Formula, Space group, Method, Result, experiment
cubic AuGa₂, Fm3̄m, PBE+D3, volume per atom 19.0 A^3/atom, volume = 18.57 Å³/atom (diffraction)
monoclinic InGaS₃, Cc, HSE06 hybrid DFT, theoretical bandgap 3.08 eV, InGaS3 (P61): band gap = 2.73 eV (imaging spectroscopic ellipsometry)
Hf2SnC MAX phase, P63/mmc, r2SCAN meta-GGA, formation energy -0.83 eV per atom, -
"SiGe alloy (Ge content: 30%, B concentration: 10^18.65/cm³, growth: 900 °C in 10^−1.5 bar hydrogen, post-growth anneal: 725 °C)", -, "HSE (25% exact exchange in Si, 33% in Ge)", acceptor level above the valence band maximum 0.0221 eV, -
β-MoSi₂, P6₂22, DFT-LDA, density ρ 6.47 g/cc; DOS at the Fermi level 0.02 per eV per atom, "density = 6.29 g/cm³ (C40, hexagonal, X-ray)"
cubic Sc₃SiN, Pm3̄m, r2SCAN meta-GGA, volume per atom 16.2 A^3/atom, -
triclinic Bi₂SiO₅, P1̄, r2SCAN meta-GGA, density ρ 7.52 g/cc; decomposition energy (negative if stable) 16 meV per atom; cohesion energy 4.91 eV per atom, -
"HfO2: monoclinic HfO2 with 2 Ta added, and 2 Hf and 1 O removed, in charge state +2, structure de2a83", -, PBEsol, energy relative to the starting structure -0.48 eV, -